Computed values

r2SCAN+rVV10 run on HgSn2Bi2 [I4/mmm] finished: energy above hull (E_hull) = 166 meV per atom, cohesive energy of the solid = 2.39 eV atom⁻¹, D(E_F) = 0.34 per eV per atom, band value of the electronic specific heat coefficient = 4.00 mJ/(mol K²), D_calc = 8.14 g/cm^3, formation energy with SOC = 0.195 eV atom⁻¹
r2SCAN+rVV10 run on ThPo2Cl2 [C2/m] finished: energy above hull (E_hull) = 51 meV per atom, cohesive energy of the solid = 4.36 eV atom⁻¹, D(E_F) = 0.21 per eV per atom, band value of the electronic specific heat coefficient = 2.45 mJ/(mol K²), D_calc = 7.10 g/cm^3, formation energy with SOC = -1.552 eV atom⁻¹
r²SCAN run on rutile-type chromium dioxide (CrO2) finished: energy above hull (E_hull) = 0.0 meV per atom, cohesive energy of the solid = 5.24 eV atom⁻¹, D(E_F) = 0.14 per eV per atom, band value of the electronic specific heat coefficient = 0.99 mJ/(mol K²), D_calc = 4.94 g/cm^3; vs measured: cohesive energy = 5.16 eV per atom, Sommerfeld coefficient = 2.499 mJ/(mol K²) (fit including T^3/2 magnon term, specific heat), density = 4.89 g/cm³ (rutile, X-ray density)
r²SCAN run on IrPt2Zn5 [I4/mmm] finished: energy above hull (E_hull) = 99 meV per atom, cohesive energy of the solid = 3.60 eV atom⁻¹, D(E_F) = 0.30 per eV per atom, band value of the electronic specific heat coefficient = 5.60 mJ/(mol K²), D_calc = 13.52 g/cm^3, formation energy with SOC = -0.344 eV atom⁻¹
r²SCAN run on Ho2Fe2Si2C [C2/m] finished: energy above hull (E_hull) = 0.0 meV per atom, D(E_F) = 0.34 per eV per atom, band value of the electronic specific heat coefficient = 5.53 mJ/(mol K²), D_calc = 7.87 g/cm^3, net magnetic moment excluding 4f moments = 0.00 μB per formula unit
r²SCAN run on Y2Ir2Ge [C2/c] finished: energy above hull (E_hull) = 5 meV per atom, cohesive energy of the solid = 6.22 eV atom⁻¹, D(E_F) = 0.66 per eV per atom, band value of the electronic specific heat coefficient = 7.80 mJ/(mol K²), D_calc = 10.49 g/cm^3, formation energy with SOC = -0.940 eV atom⁻¹
r²SCAN run on Pd5Cu6Zn [Immm] finished: energy above hull (E_hull) = 52 meV per atom, cohesive energy of the solid = 3.95 eV atom⁻¹, D(E_F) = 0.31 per eV per atom, band value of the electronic specific heat coefficient = 8.6 mJ/(mol K²), D_calc = 10.32 g/cm^3
r²SCAN run on Ti4SnP2S [P-6m2] finished: energy above hull (E_hull) = 54 meV per atom, cohesive energy of the solid = 5.12 eV atom⁻¹, D(E_F) = 0.65 per eV per atom, band value of the electronic specific heat coefficient = 12.32 mJ/(mol K²), D_calc = 5.01 g/cm^3, formation energy with SOC = -1.155 eV atom⁻¹
r²SCAN run on HfMnAu4 [C2/m] finished: energy above hull (E_hull) = 0.0 meV per atom, cohesive energy of the solid = 4.35 eV atom⁻¹, D(E_F) = 0.32 per eV per atom, band value of the electronic specific heat coefficient = 4.44 mJ/(mol K²), D_calc = 15.96 g/cm^3, formation energy with SOC = -0.490 eV atom⁻¹
r²SCAN run on CaFeRh [Imma] finished: energy above hull (E_hull) = 87 meV per atom, cohesive energy of the solid = 4.25 eV atom⁻¹, D(E_F) = 0.76 per eV per atom, band value of the electronic specific heat coefficient = 5.34 mJ/(mol K²), D_calc = 6.30 g/cm^3
r²SCAN run on V3Fe5 [Cmmm] finished: energy above hull (E_hull) = 47 meV per atom, cohesive energy of the solid = 4.74 eV atom⁻¹, D(E_F) = 0.61 per eV per atom, band value of the electronic specific heat coefficient = 11.44 mJ/(mol K²), D_calc = 7.28 g/cm^3
r2SCAN+rVV10 run on pyrite-type platinum dibismuthide (PtBi2) [Pa-3] finished: energy above hull (E_hull) = 7 meV per atom, cohesive energy of the solid = 4.01 eV atom⁻¹, D(E_F) = 0.27 per eV per atom, band value of the electronic specific heat coefficient = 1.89 mJ/(mol K²), D_calc = 13.34 g/cm^3, formation energy with SOC = -0.190 eV atom⁻¹; vs measured: Sommerfeld coefficient = 2.001 mJ/(mol K²) (by relaxation calorimetry, on a single crystal), density = 13.526 g/cm³ (pyrite, 298 K)
r²SCAN run on Ca2MgAg [P4/mmm] finished: energy above hull (E_hull) = 48 meV per atom, cohesive energy of the solid = 2.36 eV atom⁻¹, D(E_F) = 0.80 per eV per atom, band value of the electronic specific heat coefficient = 7.52 mJ/(mol K²), D_calc = 3.14 g/cm^3
r²SCAN run on β-tricopper antimonide (Cu3Sb) finished: energy above hull (E_hull) = 210 meV per atom, cohesive energy of the solid = 3.35 eV atom⁻¹, D(E_F) = 0.26 per eV per atom, band value of the electronic specific heat coefficient = 2.44 mJ/(mol K²), D_calc = 8.84 g/cm^3, formation energy with SOC = 0.213 eV atom⁻¹; vs measured: Cu3Sb (phase not stated): formation enthalpy = -2.5 kcal/mol, or -0.0271 eV/atom (298 K)
r²SCAN run on NiPd6Cu5 [Cmmm] finished: energy above hull (E_hull) = 5 meV per atom, cohesive energy of the solid = 4.16 eV atom⁻¹, D(E_F) = 0.33 per eV per atom, band value of the electronic specific heat coefficient = 9.5 mJ/(mol K²), D_calc = 10.61 g/cm^3
r²SCAN run on Mg2Cu5Zn5 [Pmmm] finished: energy above hull (E_hull) = 59 meV per atom, cohesive energy of the solid = 2.62 eV atom⁻¹, D(E_F) = 0.34 per eV per atom, band value of the electronic specific heat coefficient = 9.5 mJ/(mol K²), D_calc = 6.61 g/cm^3
r²SCAN run on Os2MnAl [Fm-3m] finished: energy above hull (E_hull) = 0.0 meV per atom, cohesive energy of the solid = 6.09 eV atom⁻¹, D(E_F) = 0.36 per eV per atom, band value of the electronic specific heat coefficient = 3.40 mJ/(mol K²), D_calc = 14.48 g/cm^3, formation energy with SOC = -0.310 eV atom⁻¹
r²SCAN run on Ca12MgAg6 [Im-3] finished: energy above hull (E_hull) = 47 meV per atom, cohesive energy of the solid = 2.49 eV atom⁻¹, D(E_F) = 0.87 per eV per atom, band value of the electronic specific heat coefficient = 38.9 mJ/(mol K²), D_calc = 3.17 g/cm^3
r²SCAN run on Mg6PtGa2 [P-62m] finished: energy above hull (E_hull) = 19 meV per atom, cohesive energy of the solid = 2.76 eV atom⁻¹, D(E_F) = 0.35 per eV per atom, band value of the electronic specific heat coefficient = 7.47 mJ/(mol K²), D_calc = 4.65 g/cm^3, formation energy with SOC = -0.351 eV atom⁻¹
r²SCAN run on SrCuOsO5 [C2/c] finished: energy above hull (E_hull) = 22 meV per atom, cohesive energy of the solid = 5.10 eV atom⁻¹, D(E_F) = 0.30 per eV per atom, band value of the electronic specific heat coefficient = 5.68 mJ/(mol K²), D_calc = 6.69 g/cm^3, formation energy with SOC = -1.602 eV atom⁻¹
r²SCAN run on La4ZnAl2 [R-3m] finished: energy above hull (E_hull) = 101 meV per atom, cohesive energy of the solid = 3.75 eV atom⁻¹, D(E_F) = 0.95 per eV per atom, band value of the electronic specific heat coefficient = 15.68 mJ/(mol K²), D_calc = 5.26 g/cm^3
r²SCAN run on CaPt5As [P4/mmm] finished: energy above hull (E_hull) = 76 meV per atom, cohesive energy of the solid = 5.31 eV atom⁻¹, D(E_F) = 0.32 per eV per atom, band value of the electronic specific heat coefficient = 5.25 mJ/(mol K²), D_calc = 15.41 g/cm^3, formation energy with SOC = -0.496 eV atom⁻¹
r²SCAN run on La5MnPb3 [Pbcm] finished: energy above hull (E_hull) = 89 meV per atom, cohesive energy of the solid = 4.06 eV atom⁻¹, D(E_F) = 0.56 per eV per atom, band value of the electronic specific heat coefficient = 11.88 mJ/(mol K²), D_calc = 7.82 g/cm^3, formation energy with SOC = -0.596 eV atom⁻¹
r2SCAN+rVV10 run on La5Se5S [C2/m] finished: energy above hull (E_hull) = 45 meV per atom, cohesive energy of the solid = 5.73 eV atom⁻¹, D(E_F) = 0.38 per eV per atom, band value of the electronic specific heat coefficient = 9.8 mJ/(mol K²), D_calc = 5.68 g/cm^3
r²SCAN run on Rh3IrSn4 [Pm] finished: energy above hull (E_hull) = 1 meV per atom, cohesive energy of the solid = 4.99 eV atom⁻¹, D(E_F) = 0.39 per eV per atom, band value of the electronic specific heat coefficient = 7.36 mJ/(mol K²), D_calc = 10.71 g/cm^3, formation energy with SOC = -0.420 eV atom⁻¹
r²SCAN run on Eu2Ir2GeC [Immm] finished: energy above hull (E_hull) = 0.0 meV per atom, cohesive energy of the solid = 5.66 eV atom⁻¹, D(E_F) = 0.59 per eV per atom, band value of the electronic specific heat coefficient = 8.28 mJ/(mol K²), D_calc = 10.34 g/cm^3, formation energy with SOC = -0.648 eV atom⁻¹
r2SCAN+rVV10 run on KTcP [P4/nmm] finished: energy above hull (E_hull) = 16 meV per atom, cohesive energy of the solid = 4.17 eV atom⁻¹, D(E_F) = 0.67 per eV per atom, band value of the electronic specific heat coefficient = 4.74 mJ/(mol K²), D_calc = 3.46 g/cm^3
r²SCAN run on ScMnSn [P-62m] finished: energy above hull (E_hull) = 8 meV per atom, cohesive energy of the solid = 3.97 eV atom⁻¹, D(E_F) = 0.66 per eV per atom, band value of the electronic specific heat coefficient = 4.62 mJ/(mol K²), D_calc = 5.89 g/cm^3, formation energy with SOC = -0.467 eV atom⁻¹
r²SCAN run on Ag5Al3 [P-1] finished: energy above hull (E_hull) = 22 meV per atom, cohesive energy of the solid = 3.17 eV atom⁻¹, D(E_F) = 0.25 per eV per atom, band value of the electronic specific heat coefficient = 4.80 mJ/(mol K²), D_calc = 7.82 g/cm^3
r²SCAN run on Mg14ZrSn [Amm2] finished: energy above hull (E_hull) = 55 meV per atom, cohesive energy of the solid = 2.08 eV atom⁻¹, D(E_F) = 0.44 per eV per atom, band value of the electronic specific heat coefficient = 16.5 mJ/(mol K²), D_calc = 2.55 g/cm^3, formation energy with SOC = -0.028 eV atom⁻¹
r²SCAN run on ErPt3 [Pm-3m] (remark: 4f levels left out) finished: energy above hull (E_hull) = 0.0 meV per atom, D(E_F) = 0.72 per eV per atom, band value of the electronic specific heat coefficient = 6.80 mJ/(mol K²), D_calc = 18.58 g/cm^3, formation energy with SOC = -1.117 eV atom⁻¹; vs measured: formation enthalpy = -370 kJ/mol (by direct synthesis calorimetry)
r²SCAN run on Y2TiCo16 [R3m] finished: energy above hull (E_hull) = 0.0 meV per atom, cohesive energy of the solid = 4.77 eV atom⁻¹, D(E_F) = 0.84 per eV per atom, band value of the electronic specific heat coefficient = 37.8 mJ/(mol K²), D_calc = 7.96 g/cm^3